DFT results

orthorhombic Y₂CoPdAl₄ (No. 38)
functional: r2SCAN meta-GGA
remark: metallic, and in good metals electrons carry most of the heat
bulk-to-shear modulus ratio: 1.86
speed of sound (longitudinal): 5.66 km/s
transverse sound velocity: 3.17 km/s
mean sound velocity vm: 3.53 km/s
ΘD: 397 K
theoretical minimum κL: 0.96 W/(m·K)

monoclinic Sr₂Bi₂O₂Se₃ (No. 12), antisite Se on the O sublattice (SeO)
functional: r²SCAN with HSE06 band edges
remark: further charges may be stable
(+/0) thermodynamic transition level above the valence band edge: 0.05 eV
donor ionization energy (+/0): 1.64 eV
(0/2-) thermodynamic transition level above the valence band edge: 1.49 eV

CH2CoO3 (R-3)
functional: r²SCAN+U+rVV10
Weiss constant θ: -54 K

orthorhombic W₅ReSi₁₂ (No. 67)
functional: r2SCAN meta-GGA
V/N: 13.3 Å³ per atom

monoclinic PTeSe₃ (No. 14)
functional: r²SCAN+rVV10
P-projected ⟨ωph⟩: 364 cm^-1
Te-projected ⟨ωph⟩: 85 cm^-1
Se-projected ⟨ωph⟩: 126 cm^-1

zircon-type LuPO₄
functional: r2SCAN meta-GGA
bulk elastic modulus: 164 GPa
measured: bulk modulus = 169.3 GPa (Hill average of elastic constants measured by Brillouin scattering)

trigonal CsScPuBr₆ (No. 149)
functional: r²SCAN+U
calculated direct gap Eg^dir: 0.44 eV
calculated fundamental gap including spin–orbit effects: 0.34 eV

BaCuPF (P4/nmm), on the lattice of BaMnPF
functional: HSE06 hybrid DFT
lowest zone-centre optic mode frequency (negative when imaginary): 55.65 cm^-1

K5Co2O6 (C2/c)
functional: r²SCAN+U
enthalpy of formation: -1.45 eV per atom

triclinic MnCrO₃ (No. 2)
functional: r²SCAN+U
rms displacement u_rms of O along [100] at T = 298 K: 0.067 Å
root mean square displacement (RMSD) of O along the crystallographic b axis at 298 K: 0.065 Å
√⟨u_c²⟩ of O at 298 K: 0.067 Å

trigonal Co₂NiAg₃ (No. 156), +1% biaxial strain in the (0001) plane
functional: PBEsol+DMFT
largest persistent d-electron local moment in the paramagnet: 1.645 Bohr magnetons
instantaneous d-shell moment (maximum over sites): 1.873 Bohr magnetons

LaCuO₃(112̄0) [R3̄c] grown on Gd₂Sn₂O₇(110) [Fd3̄m]
functional: r²SCAN+rVV10
minimum distance across the interface d_min: 2.02 Å
interface dipole (ID): 0.30 eV

orthorhombic Cs₄TlSb₃ (No. 25)
functional: DFT (PBEsol)
calculated bandgap energy: 0.00 eV

Co2(SO4)3 (Pbcn)
functional: r²SCAN+U
E_hull: 38 meV/atom
crystallographic density Dx: 3.26 g/cc

alpha-ZrW₂O₈
functional: HSE06 hybrid DFT
V/N: 17.7 Å³ per atom
measured: volume = 17.44 Å³/atom (diffraction)

MgAu7 (Fm-3m)
functional: r²SCAN+rVV10
V/N: 17.2 Å³ per atom